First-principles data

tetragonal ZnCdSiS₄ [I-4], ion: Mn2+; a hybrid's calculation of manganese's light (HSE06 ΔSCF on r2SCAN+U's structure, scaled to measurement); Mn²⁺ emission energy 1.94 eV
tetragonal MnRb₂BrCl₄ [P4/mmm]; r2SCAN+U+rVV10; max. atomic moment 3.74 Bohr magnetons; Js 0.00 T; energy gain of the FM state over the most stable alternative spin configuration -61 meV per magnetic atom
L1₁-ordered CuPt, +3% strain applied along the [0001] axis; PBE; calculated band gap 0.00 eV
tetragonal ZnBeS₂ [P-4m2], -1.2% strain applied along the [100] axis; PBEsol; volume 16.5 Å³/atom
orthorhombic PtIrCoRuSi₈ [Pmm2], -1.2% biaxial strain parallel to (001); PBE; calculated band gap 0.00 eV
KLaTc2O6 [R32]; r2SCAN; max. atomic moment 1.45 Bohr magnetons; Js 0.00 T; energy gain of the FM state over the most stable alternative spin configuration -365 meV per magnetic atom
Cs2NiPt2Se4 [Fmmm]; DD-r2SCANH with spin-orbit coupling; calculated band gap 2.02 eV
hexagonal AlPtZr [P-62m]; r2SCAN; density ρ 9.78 g cm⁻³; energy above the convex hull of competing phases -74 meV atom⁻¹; E_coh 6.13 eV per atom; total density of states (TDOS) at EF 0.65 per eV per atom
orthorhombic GaY [Cmcm]; r2SCAN+rVV10; solar absorptance of a flat surface 52 %; plasmonic quality factor −ε1/ε2 at 633 nm 0.00; optical reflectivity at a wavelength of 633 nm 48 %; T_vis (daylight, 10 nm thick film) 35 %; reflectance difference between polarizations at 633 nm 11 points
tetragonal InScN₂ [P-4m2]; PBE (remark: without LO-TO splitting); top zone-centre optical mode 572 cm-1
cubic SnInPd₂ [Fm-3m]; r2SCAN; density ρ 10.37 g cm⁻³; E_coh 3.91 eV per atom; total density of states (TDOS) at EF 0.293 per eV per atom
hexagonal CuScSi [P-6m2]; r2SCAN; enthalpy of formation -0.65 eV per atom